DFT results

PBEsol+DMFT run on MnTl12 in Im-3 finished: maximum PM-phase persistent d-shell moment = 3.997 μ_B, largest instantaneous d-electron local moment = 4.058 μ_B
r²SCAN with spin–orbit coupling run on SrV2O2F8 in C2/m finished: valence-band spin-splitting energy = 0.00 meV, valence-band spin-splitting constant = 0.00 eV Å, magnitude of the conduction-band spin splitting = 0.00 meV, conduction-band spin-splitting coefficient α = 0.00 eV Å
r2SCAN run on LaPt2CuZn in I-4m2 finished: La-5d N(EF) per eV per La atom = 0.57, La-4f N(EF) per eV per La atom = 0.065, Pt-5d N(EF) per eV per Pt atom = 0.24, Cu-3d N(EF) per eV per Cu atom = 0.14, Zn-3d N(EF) per eV per Zn atom = 0.010
r²SCAN shifted to the HSE06 gap run on Rb3(CO3)F in R-3c finished: static index of refraction (electronic only) = 1.52, ε∞ = 2.32, RI at 589 nm = 1.53, long-wavelength birefringence = 0.073, birefringence (λ = 589 nm) = 0.077, V-number = 70
r2SCAN run on Ba2CaAlSi2 in Ibam finished: Ba 5p electron count per atom (filled states) = 6.0, band center ε_5p − EF of occupied Ba states = -14.45 eV, Al 3p electron count per atom (filled states) = 2.2, band center ε_3p − EF of occupied Al states = -4.25 eV, Si 3p electron count per atom (filled states) = 3.9, band center ε_3p − EF of occupied Si states = -2.16 eV
LDA run on SrCuBiF in P4/nmm finished: DOS near EF (about ±0.2 eV) = 0.200 states/eV per atom
HSE06 with spin–orbit coupling run on barium copper sulfur fluoride (BaCuSF) in P4/nmm, conduction electrons finished: largest ratio of power factor to scattering time at 300 K = 4.0 ×10¹⁰ W/(m K² s), largest ratio of power factor to scattering time at 600 K = 11 ×10¹⁰ W/(m K² s), largest ratio of power factor to scattering time at 900 K = 22 ×10¹⁰ W/(m K² s)
HSEsol run on Ca2ScRuO6 in Fm-3m (remark: not the ground state) finished: volume per atom = 11.9 Å^3/atom
HSE06 run on 3R-WS2 in R3m, Nb on W's site finished: acceptor level (-1/0) above Ev = 0.09 eV, acceptor level (-1/0) below Ec = 1.51 eV
r²SCAN+rVV10 shifted to the HSE06 gap run on C12H10Cl3N2Sb in P-1 finished: refractive index at 589 nm at 39° to the c axis = 1.78, 589 nm refractive index along an indicatrix axis inclined at 44° to b = 2.07, n(589 nm) at 28° from the a axis = 2.46
TASK run on ordered Hf0.5Zr0.5O2 in Cmmm, +2.25% [100]/[001] shear strain finished: theoretical energy gap = 4.93 eV
HSE06 run on Y5SnSe4 in I4/m, (100)-oriented surface, film thickness 18.3 Å (remark: doubtful) finished: DOS near EF (about ±0.2 eV) = 0.300 states/eV per atom
r2SCAN run on Ni5Zn4Ga in P4/mmm finished: hyperbolic bandwidth = 0.00 eV, mean imaginary dielectric constant ε₂ due to interband transitions at wavelengths of 800 to 2500 nm = 21
HSE06 run on corundum vanadium(III) oxide, +2% equibiaxial strain in (11-20), other strain components zero (remark: doubtful: it relaxed to a cell whose proportions differ from the given one's by over 8%) finished: theoretical energy gap = 1.26 eV [experiment: unstrained V2O3 (C2/c): band gap 0.6 eV (at an unstated temperature)]
r2SCAN run on Ta3Sn2C2 in R-3m finished: volumetric mass density = 12.36 g/cc, energy above the convex hull of competing phases = 168 meV/atom, cohesive energy = 6.86 eV per atom, DOS at the Fermi level = 0.39 per eV per atom
HSE06 run on Hf3Zr3FeBi2 in P31m (remark: doubtful: the cell's symmetry or starting geometry may have kept it from a lower structure) finished: DOS near EF (about ±0.4 eV) = 0.601 states/eV per atom